Calculated properties

Compound & Symmetry & Theory & Empirically estimated Vickers hardness [GPa] & Polycrystalline longitudinal elastic wave velocity v$_{l}$ [km s⁻¹] & Aggregate shear-wave velocity V$_{S}$ [km s⁻¹] & Debye temperature from elastic wave velocities [K] & experimental value \\
\hline
GaP & Pa-3 & GFN1-xTB (tight binding) & 6.000 & 5.411 & 3.156 & 378.0 & GaP (F-43m): Knoop hardness 8.34 GPa, longitudinal speed of sound 6.33 km/s, transverse speed of sound 3.75 km/s; GaP (zincblende, F-43m): Debye temperature 450 K \\